AM05 gives rhombohedral ordered In0.25Al0.75P0.5Sb0.5 in No. 160 a heat of formation of -0.2 eV atom⁻¹.

r2SCAN+rVV10 gives monoclinic InRbS2 in No. 15 a heat of formation of -1.2 eV atom⁻¹.

HSE predicts that rhombohedral GaZnNiSr in No. 160 has a heat of formation of -0.3 eV atom⁻¹.

r²SCAN predicts that Rh2TiAl in I4/mmm has a heat of formation of -1.1 eV atom⁻¹.

PET-OMat-S (machine-learned potential) predicts that MgZn3Si4As8 in P1 has a heat of formation of -0.2 eV atom⁻¹.

r²SCAN predicts that tetragonal Cu3PtSc4 in No. 123 has a heat of formation of -0.6 eV atom⁻¹.

r²SCAN predicts that triclinic W4ZnCu3O16 in No. 1 has a heat of formation of -1.9 eV atom⁻¹.

BEEF-vdW gives VNb3C2N2 in P3m1 a heat of formation of -0.6 eV atom⁻¹.

r²SCAN predicts that monoclinic FeNiS4 in No. 14 has a heat of formation of -0.5 eV atom⁻¹.

r²SCAN predicts that hexagonal CuLa3GeSe7 in No. 173 has a heat of formation of -1.6 eV atom⁻¹.

r²SCAN gives rhombohedral ordered W0.5Mo0.5Se2 in No. 160 (remark: doubtful: it includes the strain energy of another functional's geometry) a heat of formation of -0.7 eV atom⁻¹.

r2SCAN+rVV10 gives orthorhombic HgAuSrNaAs2 in No. 51 a heat of formation of -0.6 eV atom⁻¹.

r2SCAN+rVV10 predicts that rhombohedral SmKS2 in No. 166 has a heat of formation of -2.2 eV atom⁻¹.

r2SCAN+rVV10 gives orthorhombic AgLa2CsSe4 in No. 63 a heat of formation of -1.8 eV atom⁻¹.

r²SCAN gives monoclinic Sn4SbPTe4 in No. 12 a heat of formation of -0.1 eV atom⁻¹.

r2SCAN+U gives trigonal NpCs2F6 in No. 164 a heat of formation of -3.6 eV atom⁻¹.

r²SCAN predicts that ScInO3 in R-3 has a heat of formation of -2.8 eV atom⁻¹.

vdW-DF-cx gives monoclinic ZnAuY2 in No. 6 (remark: doubtful: it includes the strain energy of another functional's geometry) a heat of formation of -0.6 eV atom⁻¹.

r²SCAN predicts that Cs3Rh2Se4 in C2/c has a heat of formation of -0.9 eV atom⁻¹.

r²SCAN predicts that monoclinic PuBa2CsO6 in No. 14 has a heat of formation of -2.7 eV atom⁻¹.

HSE06+D3(BJ) gives monoclinic TaZrHfTe4Se2 in No. 8 a heat of formation of -1.0 eV atom⁻¹.

N12 gives monoclinic Mg2Hg4SeTe5 in No. 8 (remark: doubtful: it includes the strain energy of another functional's geometry) a heat of formation of -0.3 eV atom⁻¹.

SCAN predicts that orthorhombic Pb4Si4Ge3C5 in No. 44 (remark: doubtful: it includes the strain energy of another functional's geometry) has a heat of formation of 0.6 eV atom⁻¹.

r²SCAN gives monoclinic phosphoryl nitride in No. 9 a heat of formation of -1.3 eV atom⁻¹. When PON (alloy, I-42d) is measured, the formation enthalpy is -1.284 eV/atom (298 K, high-temperature solution calorimetry in sodium molybdate melt).